Calculated properties

rock-salt hafnium(IV) carbide was studied in DFT (LDA), where its cell volume per atom equals 12.0 A^3/atom. Within PET-MAD-S 1.6+D3(BJ) (machine-learned potential), zinc-blende boron monophosphide [F-43m] is found to have a cell volume per atom of 11.6 A^3/atom. In experiments on BP (F-43m), the volume is 11.77 Å³/atom (diffraction).